First-principles data

P21/m TaS3(10-2) on P42/mnm SnO2(110), fit 2 by r2SCAN+rVV10 → shortest film–substrate distance 2.29 angstrom, interface dipole potential step ΔV -1.44 eV
La6MnGe2S14 (P3), T = 600 K by r2SCAN → median mean free path of heat-carrying phonons 30 nm, median v_g (heat carriers) 2.5 km/s, median relaxation time of heat-carrying phonons 7.2 ps
BaZrGeO5 (C2/c) by r2SCAN → frequency of the highest phonon mode 846 cm^-1
ordered Ta0.5Nb2.5C2 (C2/m) by r2SCAN → elastic stiffness constant C11 471 GPa, elastic stiffness constant C12 126 GPa, elastic stiffness constant C13 155 GPa, elastic stiffness constant C22 491 GPa, elastic stiffness constant C23 157 GPa, elastic stiffness constant C33 420 GPa
MgZr3PdPt2In2 (Amm2), (0 1 1) surface plane, top layer In, then Pt by r2SCAN → vacuum work function 4.52 eV
Li2CdSn (Fm-3m), on the lattice of Li2CdGe by SevenNet-0 (machine-learned potential) → modulus of rigidity (Hill average) 12.50 GPa, isotropic Young's modulus in the Voigt–Reuss–Hill (VRH) scheme 35.05 GPa, elastic constant C11 64.68 GPa, elastic constant C12 57.13 GPa, elastic constant C44 26.21 GPa, ν (Hill average) 0.402
dinickel silicide (P-62m) by r2SCAN → average volume per atom 10.7 Å3/atom [measured: Ni2Si (P63/mmc): volume 10.22 Å³/atom (diffraction)]
La2ScAg3Sn4 (P-4m2) by r2SCAN → unscreened plasma energy of the conduction electrons 2.52 eV, smallest eigenvalue of the unscreened plasma frequency tensor 0.94 eV, first (lowest) plasmon energy 12.18 eV, solar absorptance of an opaque sample 46 %, luminous transmittance of a 10 nm thick film 22 %, energy width ΔE of the hyperbolic window 0.21 eV
gamma-FeO(OH) (Cmc21), at 300 K by r2SCAN+U+rVV10 → κ_L ∥ a (within one 100 nm grain) 14 W/(m·K), intragranular κ_lat along the b axis (grain size 100 nm) 3.3 W/(m·K), intragrain lattice thermal conductivity along c for a grain size of 100 nm 14 W/(m·K)
RhIrSi (F-43m) by r2SCAN (remark: metallic, and in good metals electrons carry most of the heat) → Pugh's ductility index (B/G) 4.23, longitudinal sound velocity v_L 5.18 km/s, shear sound velocity 2.20 km/s, mean sound velocity v_m 2.48 km/s, Debye temperature 303 K, amorphous limit of the lattice thermal conductivity 0.89 W/(m·K)
ordered Rb0.5Na0.5LiTe (P4mm) by PBEsol → ΔH_f -1.00 eV atom⁻¹
FeRuAl2 (P4/mmm) by PBEsol → average volume per atom 12.5 Å3/atom
Ta3N5 (Cmcm), Zr substituting for Ta (site 2 of 2), 1 in 18 by HSE06 (remark: doubtful: the k-mesh, or the interpolation on it, may be too coarse) → computed width of the largest electronic gap close to E_F 2.279 eV
Ho6MnTe2 (P-62m) by r2SCAN+rVV10 → one-dimensional rms displacement of Ho atoms at 0 K 0.036 angstrom, one-dimensional rms displacement of Mn atoms at 0 K 0.048 angstrom, one-dimensional rms displacement of Te atoms at 0 K 0.038 angstrom
lithium metagermanate (Cmc21), Cr incorporated on the Li sublattice by r2SCAN with HSE06 band edges (remark: further charges may be stable) → triple donor level (+3/+2) above E_v 0.54 eV, triple donor level (+3/+2) below E_c 5.13 eV, double donor level (+2/+1) above E_v 2.77 eV, double donor level (+2/+1) below E_c 2.90 eV, transition level (+1/-1) above E_v 4.43 eV, transition level (+1/-1) below E_c 1.24 eV
strontium hydride iodide, free-standing 2D crystal by LDA → valence band maximum below the vacuum level 6.53 eV